Simulation summary

PdAg$_{7}$ (Fm$\bar{3}$m)
functional: DFT-r2SCAN
remark: metallic, and in good metals electrons carry most of the heat
electronic part of the thermal conductivity at room temperature derived from the electrical resistivity via the W–F law: 330 W/mK
Pugh's ratio B/G: 3.22
v$_{l}$: 3.88 km/s
transverse wave speed c$_{T}$: 1.82 km/s
Debye-averaged speed of sound: 2.05 km/s
Debye temperature: 237 K
κ$_{ph}$,min: 0.63 W/mK

LaRhGe2 (Cmcm)
functional: DFT-r2SCAN
remark: metallic, and in good metals electrons carry most of the heat
electronic part of the thermal conductivity at room temperature derived from the electrical resistivity via the W–F law: 24 W/mK
Pugh's ratio B/G: 2.51
v$_{l}$: 4.59 km/s
transverse wave speed c$_{T}$: 2.34 km/s
Debye-averaged speed of sound: 2.63 km/s
Debye temperature: 285 K
κ$_{ph}$,min: 0.68 W/mK

Ni (nickel) (Fm$\bar{3}$m)
functional: DFT-r2SCAN
remark: metallic, and in good metals electrons carry most of the heat
κ$_{e}$ at room temperature (Wiedemann–Franz, PBEsol): 430 W/mK
Pugh's ratio B/G: 2.01
v$_{l}$: 6.29 km/s
transverse wave speed c$_{T}$: 3.44 km/s
Debye-averaged speed of sound: 3.83 km/s
Debye temperature: 521 K
κ$_{ph}$,min: 1.5 W/mK
experiment: longitudinal speed of sound 6.04 km/s (polycrystal, 295 K), transverse speed of sound 3078 m/s, or 3.078 km/s (polycrystal, hard), mean speed of sound 3.367 km/s (Debye average of CRC Handbook measured speeds), Debye temperature 450 K (calorimetric, low-temperature limit)

TiNb$_{5}$C$_{4}$ (C2/m)
functional: DFT-r2SCAN
remark: metallic, and in good metals electrons carry most of the heat
electronic part of the thermal conductivity at room temperature derived from the electrical resistivity via the W–F law: 18 W/mK
Pugh's ratio B/G: 2.05
v$_{l}$: 7.32 km/s
transverse wave speed c$_{T}$: 3.98 km/s
Debye-averaged speed of sound: 4.44 km/s
Debye temperature: 564 K
κ$_{ph}$,min: 1.5 W/mK

ZrTi$_{2}$Ni$_{9}$ (R$\bar{3}$m)
functional: DFT-r2SCAN
remark: metallic, and in good metals electrons carry most of the heat
electronic part of the thermal conductivity at room temperature derived from the electrical resistivity via the W–F law: 33 W/mK
Pugh's ratio B/G: 2.14
v$_{l}$: 6.30 km/s
transverse wave speed c$_{T}$: 3.38 km/s
Debye-averaged speed of sound: 3.77 km/s
Debye temperature: 492 K
κ$_{ph}$,min: 1.4 W/mK

BaNi$_{3}$Zn$_{2}$ (P6/mmm)
functional: DFT-r2SCAN
remark: metallic, and in good metals electrons carry most of the heat
electronic part of the thermal conductivity at room temperature derived from the electrical resistivity via the W–F law: 48 W/mK
Pugh's ratio B/G: 2.12
v$_{l}$: 4.52 km/s
transverse wave speed c$_{T}$: 2.43 km/s
Debye-averaged speed of sound: 2.71 km/s
Debye temperature: 319 K
κ$_{ph}$,min: 0.82 W/mK

NbWB (Cmcm)
functional: DFT-r2SCAN
remark: metallic, and in good metals electrons carry most of the heat
electronic part of the thermal conductivity at room temperature derived from the electrical resistivity via the W–F law: 55 W/mK
Pugh's ratio B/G: 1.60
v$_{l}$: 6.59 km/s
transverse wave speed c$_{T}$: 3.84 km/s
Debye-averaged speed of sound: 4.26 km/s
Debye temperature: 541 K
κ$_{ph}$,min: 1.4 W/mK

SmRu$_{2}$B$_{2}$ (Fddd)
functional: DFT-r2SCAN
remark: metallic, and in good metals electrons carry most of the heat
electronic part of the thermal conductivity at room temperature derived from the electrical resistivity via the W–F law: 14 W/mK
Pugh's ratio B/G: 3.13
v$_{l}$: 5.61 km/s
transverse wave speed c$_{T}$: 2.65 km/s
Debye-averaged speed of sound: 2.99 km/s
Debye temperature: 364 K
κ$_{ph}$,min: 1.0 W/mK

NbVB$_{2}$ (Amm2)
functional: DFT-r2SCAN
remark: metallic, and in good metals electrons carry most of the heat
electronic part of the thermal conductivity at room temperature derived from the electrical resistivity via the W–F law: 60 W/mK
Pugh's ratio B/G: 1.27
v$_{l}$: 9.17 km/s
transverse wave speed c$_{T}$: 5.68 km/s
Debye-averaged speed of sound: 6.26 km/s
Debye temperature: 858 K
κ$_{ph}$,min: 2.4 W/mK

rhombohedral molybdenum diboride
functional: DFT-r2SCAN
remark: metallic, and in good metals electrons carry most of the heat
electronic part of the thermal conductivity at room temperature derived from the electrical resistivity via the W–F law: 74 W/mK
Pugh's ratio B/G: 1.32
v$_{l}$: 9.38 km/s
transverse wave speed c$_{T}$: 5.76 km/s
Debye-averaged speed of sound: 6.35 km/s
Debye temperature: 906 K
κ$_{ph}$,min: 2.7 W/mK
experiment: MoB2 (phase not stated): Debye temperature 534 K (calorimetric, low temperature, acoustic modes only convention, low-temperature heat capacity)

L10 MnGa (P4/mmm)
functional: DFT-r2SCAN
remark: metallic, and in good metals electrons carry most of the heat
κ$_{e}$ at room temperature (Wiedemann–Franz, PBEsol): 37 W/mK
Pugh's ratio B/G: 1.46
v$_{l}$: 5.12 km/s
transverse wave speed c$_{T}$: 3.06 km/s
Debye-averaged speed of sound: 3.39 km/s
Debye temperature: 417 K
κ$_{ph}$,min: 1.1 W/mK

monoclinic Pt$_{3}$Si, 300 K
functional: DFT-r2SCAN
remark: metallic, and in good metals electrons carry most of the heat; the lattice part leaves out scattering by electrons, so may be too high
electronic part of the thermal conductivity at room temperature derived from the electrical resistivity via the W–F law: 26 W/mK
lattice thermal conductivity κ$_{L}$: 2.5 W/mK
isotopically pure κ$_{ph}$: 2.6 W/mK
phonon thermal conductivity for a grain size of 100 nm: 2.1 W/mK
phonon thermal diffusivity D$_{ph}$: 0.98 mm²/s
C$_{V}$: 2.61 MJ/(m³ K)
heat-capacity-weighted relative anharmonic linewidth (% of phonon frequency): 2.5